## CaLaMgAg in P4mm
r²SCAN results
G-modulus: 18.2 GPa
tensile modulus: 46.7 GPa
Poisson's ratio: 0.28
crystal density: 4.49 g/cm^3
bulk modulus B: 36.1 GPa
elastic anisotropy index Aᵁ: 1.1

## MgSO4 in Cmcm
r²SCAN results
G-modulus: 55.6 GPa
tensile modulus: 134 GPa
Poisson's ratio: 0.21
crystal density: 3.02 g/cm^3
bulk modulus B: 71.2 GPa
elastic anisotropy index Aᵁ: 0.41
expt.: density = 2.93 g/cm³, bulk modulus = 64.11 GPa (neutron powder diffraction to 6.4 GPa at room temperature)

## Sr<sub>2</sub>ZnAsP in Cmc2<sub>1</sub>, No. 36
r²SCAN+rVV10 results
G-modulus: 23.7 GPa
tensile modulus: 61.0 GPa
Poisson's ratio: 0.29
crystal density: 4.46 g/cm^3
bulk modulus B: 45.5 GPa
elastic anisotropy index Aᵁ: 3.0

## CaNiIn<sub>4</sub> in Cmcm, No. 63
r²SCAN results
G-modulus: 32.1 GPa
tensile modulus: 82.1 GPa
Poisson's ratio: 0.28
crystal density: 6.90 g/cm^3
bulk modulus B: 61.6 GPa
elastic anisotropy index Aᵁ: 0.34